DFT results

Crystal	Space group	Functional	Remark	Bulk elastic modulus [GPa]	measured
MgZnIn	F$\bar{4}$3m	r2SCAN	-	54	-
Al$_7$As$_2$Sb$_5$	R3m	PET-OMAD-S+D3(BJ) (machine-learned potential)	-	59	-
Ba$_3$MnSb$_2$O$_9$	P$\bar{3}$m1	r2SCAN+U	-	137	-
Hf$_2$WCo$_3$AlGe$_2$	Pm	PET-OMat-S (machine-learned potential)	-	174	-
Zr$_2$NiPb	P2$_1$/m	MACE-MPA-0 (machine-learned potential)	doubtful: it relaxed to a cell whose proportions differ from the given one's by over 8%	102	-
C$_{12}$H$_8$N$_4$NiO$_2$	P2$_1$/c	r2SCAN+rVV10	-	30	-
Zr$_2$ZnSb$_3$	P$\bar{4}$m2	r2SCAN	-	94	-
PuRhB$_4$	Cmmm	r2SCAN	-	220	-
La$_2$Ni$_9$Al	Cmmm	r2SCAN	-	141	La2Ni9Al (alloy, P6/mmm): bulk modulus 131.2 GPa (0 K, resonant ultrasound)
MgAg4Zn2Ga2	C2/m	r2SCAN	-	84	-
ordered Al$_{0.5}$Ga$_{0.5}$O	Imm2	MACE-MPA-0 (machine-learned potential)	-	117	-
Nb$_2$RuAg	P4/mmm	PET-OMat-S (machine-learned potential)	-	186	-
AgMg$_2$AlS$_4$	I$\bar{4}$2m	r2SCAN	-	64	-
KMgP3O9	P-6c2	r2SCAN	-	64	-
CdGePBi	I212121	PET-OMat-S (machine-learned potential)	-	43	-
Cs(C$_2$HO$_4$)(C$_2$H$_2$O$_4$)·2H$_2$O	P$\bar{1}$	r2SCAN+rVV10	-	23	-
FeCo$_2$Sn$_3$	Cmmm	PBEsol	-	136	-
Ca$_3$Mo$_2$O$_7$	Cc	r2SCAN+U	-	155	-
Sc3Rh4P4	Immm	r2SCAN	-	180	-
LaNi$_2$In$_2$	C2/m	r2SCAN	-	84	-
YHfFe$_4$	F$\bar{4}$3m	r2SCAN	-	124	-
Ti$_4$CSb$_2$N	P$\bar{3}$m1	r2SCAN	-	153	-
bridgmanite (MgSiO3)	Pnma	r2SCAN	-	257	bulk modulus 266 GPa (perovskite, 300 K)
HfNi$_4$Zn$_2$Ge	P4/mmm	PBEsol	-	172	-